Formula & Symmetry & System & expt. & Method & Remark & Result \\
\hline
CuInMo$_2$O$_8$ & C2/c & electron carriers & - & r2SCAN with spin–orbit coupling & The undoped crystal's own electrons and holes change the coefficient by 10 μV/K or more up to 10¹⁹ per cm³ at 600 K and up to 10²⁰ at 900 K, and the second set's often at heavier doping and lower temperature too. Those values hang on the gap, and on giving electrons and holes the same relaxation time. r2SCAN usually makes a gap too narrow. HSE06 gives these bands a gap of 1.18 eV & Seebeck coefficient α for a doping density of 1e+18/cm³ at 300 K -646 uV/K; Seebeck coefficient α for a doping density of 1e+19/cm³ at 300 K -448 uV/K; Seebeck coefficient α for a doping density of 1e+20/cm³ at 300 K -252 uV/K; Seebeck coefficient α for a doping density of 1e+21/cm³ at 300 K -81 uV/K \\
LaNiPuS$_4$ & P2$_1$/m & - & - & r2SCAN meta-GGA & - & theoretical electronic band gap 0.00 eV \\
orthorhombic GaPd$_2$Tb & Pnma, no. 62 & - & - & r2SCAN meta-GGA & 4f levels left out & theoretical electronic band gap 0.00 eV \\
P$_2$TeS$_8$ & C2/m & - & - & r2SCAN+rVV10 shifted to the HSE06 gap & - & refractive index for 589 nm light polarised parallel to the b-axis 2.46; index of refraction at 30° to the a-axis for a wavelength of 589 nm 3.28; n(589 nm) at 48° from c 5.04 \\
B in place of Si at the interface of ZrSi2(010) on Si(001) & - & 1.69×10¹⁴ per cm² & - & r2SCAN meta-GGA & the contact is strongly strained; a lone dopant may differ; an idealized interface; this method failed its lab check & site energy w.r.t. the main interface site (substitutional, bulk-like Si) 0.66 eV; ΔE (substituting for Si in Si atomic layer 7, with respect to the main interfacial site) 0.52 eV; relative energy (Si site in the 3rd Si atomic layer vs. main interface site) 0.20 eV; E(Si site, 2nd atomic layer of Si) − E(main interface site) 0.00 eV; energy difference ΔE for Si-site substitution in the first Si atomic layer, measured from the main interface site 0.06 eV; relative energy (substituting for Si in atomic layer 3 of ZrSi$_2$, vs. main interface site) 0.66 eV \\
3C-silicon carbide & - & migration of the S$_{Si}$–V$_{Si}$ pair, charge state 0, unpaired electrons: 2 & - & HSE06 hybrid DFT & - & three-dimensional migration energy 4.73 eV; peak energy of the highest guest-atom jump 1.33 eV \\
breyite (calcium metasilicate) & - & - & static permittivity 6 (wollastonite) & r2SCAN meta-GGA & - & static ε$_r$ 8.6 \\
CaLa$_2$N$_2$ & Immm & - & - & r2SCAN meta-GGA & - & number of interstitial electrons per formula unit 0.33 \\
zinc chromite (ZnCr$_2$O$_4$) & Fd$\bar{3}$m & - & formation enthalpy -1550 kJ/mol (298 K, thermochemical tables) & optB88-vdW & - & ΔE$_f$ -2.12 eV atom⁻¹ \\
scheelite calcium tungstate & - & - & highest zone-centre phonon 912 cm⁻¹ (scheelite, quoted from earlier observation) & r2SCAN meta-GGA & without LO-TO splitting & highest phonon wavenumber at q = 0 (without LO–TO splitting) 925 cm-1 \\
Sr$_2$LaGaO$_5$ & Fmmm & substitutional vanadium on the Ga site & - & HSE06 hybrid DFT & - & (-/2-) level relative to the valence band maximum 4.57 eV; (-/2-) level's depth below the conduction band minimum 0.42 eV \\
C$_3$H$_{12}$BiCl$_3$N$_6$S$_3$ & Cc & - & - & r2SCAN+rVV10 & - & E_above_hull 79 meV/atom; cohesive energy of the solid 3.84 eV atom⁻¹; crystallographic density D$_x$ 2.42 g/cm3; formation energy with SOC -0.406 eV atom⁻¹ \\